Calculated properties

BiCl<sub>6</sub>Cs<sub>2</sub>Na (Fm-3m) by r2SCAN+rVV10 -> calculated band-gap energy 4.18 eV; vs measured: optical gap = 3.42 eV (UV-vis absorption)
Sc8Ni3 (C2/m) by r2SCAN -> Curie temperature 25 K, mean-field transition temperature T<sub>MF</sub> 34 K, Weiss temperature 34 K, magnon energy bandwidth 49 meV, spin-wave exchange stiffness D 215 meV Å², A<sub>ex</sub> 0.22 pJ/m
Al<sub>9</sub>Hf<sub>2</sub>Li (P4/mmm) by r2SCAN -> ρλ product along the least favorable axis 14.8 ×10⁻¹⁶ Ω m²
C15 HfW2 (Fd-3m), on the lattice of TaW2 by r2SCAN -> bulk modulus K 282 GPa